[LDA] C12H12O4 in C2/m: volume per atom = 7.9 A^3/atom [measured: volume = 9.20 Å³/atom (293 K, diffraction)]
[PBEsol] YScTaNbO8 in P2, +1% uniaxial strain along [100]: volume per atom = 11.9 A^3/atom
[r2SCAN+U] BaTi2(P2O7)2 in C2/c: volume per atom = 13.0 A^3/atom
[r²SCAN] Co2Mn3S8 in C2/m: volume per atom = 17.7 A^3/atom
[r²SCAN] Fe4CoSiB2 in I4/mcm: volume per atom = 9.7 A^3/atom
[TM] CuCdHgAlSe4 in I-4: volume per atom = 24.7 A^3/atom
[r2SCAN+rVV10] Sn5S6 in C2/m: volume per atom = 24.3 A^3/atom
[r2SCAN+rVV10] Y8P3Te3S in R-3m: volume per atom = 26.3 A^3/atom
[r²SCAN] La3HfN4 in P2/c: volume per atom = 16.4 A^3/atom
[HSE06] Na6PNbS8 in P-4m2: volume per atom = 40.4 A^3/atom
[TPSS] Ca2PtIn in P4/mmm: volume per atom = 24.4 A^3/atom
[r²SCAN] GeSi8C in R3m, under an applied pressure of 16 GPa: volume per atom = 16.3 A^3/atom
[GFN1-xTB (tight binding)] zinc-blende aluminum phosphide, +1% uniaxial strain parallel to [110]: volume per atom = 21.6 A^3/atom
[r²SCAN] Ti5In6 in Immm: volume per atom = 19.9 A^3/atom
[LDA] Cs2KTlF4 in Cm: volume per atom = 22.5 A^3/atom
[r2SCAN+D3(BJ)-ATM] HgZnSn2Sb4 in I-4: volume per atom = 32.8 A^3/atom
[r2SCAN+D3(BJ)] ordered HfSe1.25S0.75 in Pm, Pm configuration, 50% heteroatomic pairs: volume per atom = 24.5 A^3/atom
[r²SCAN] Hf6NbZn5 in Immm: volume per atom = 18.2 A^3/atom
[r2SCAN+SOC] Al4BNP4 in R3m: volume per atom = 16.6 A^3/atom
[r²SCAN] ZrRh8 in I4/mmm (remark: doubtful): volume per atom = 14.5 A^3/atom
[WC] ThCr2Si2-type BaRh2As2 in I4/mmm: volume per atom = 21.0 A^3/atom
[r2SCAN+U] TlBiMnF6 in P-31c: volume per atom = 19.4 A^3/atom
[PET-MAD-S 1.6 (machine-learned potential)] HgZn4SSe4 in F222: volume per atom = 23.3 A^3/atom
[PET-OMat-S (machine-learned potential)] Fe3CoN4 in P-43m, +1.5% isotropic strain within the (001) plane: volume per atom = 9.5 A^3/atom
[SevenNet-0 (machine-learned potential)] iron digermanide in P42/mnm: volume per atom = 16.7 A^3/atom
[HSE06] MgPbS2 in Pmc21: volume per atom = 28.2 A^3/atom
[mBEEF] Cu2AsTe in P-6m2: volume per atom = 17.4 A^3/atom
[r2SCAN+rVV10] Sr2IrSbN in P4/mmm: volume per atom = 24.1 A^3/atom
[r2SCAN-L] FeB-type HfSi in Pnma, at 7.5 GPa: volume per atom = 16.2 A^3/atom [measured: HfSi (Pnma) at ambient pressure: volume = 16.97 Å³/atom (diffraction)]
[r²SCAN] Ti4PdN2 in Cmcm: volume per atom = 12.4 A^3/atom
[HSE06] Ta2Pt3 in I4/mmm: volume per atom = 16.4 A^3/atom
[r2SCAN+rVV10] LiRaSb in P63/mmc: volume per atom = 33.9 A^3/atom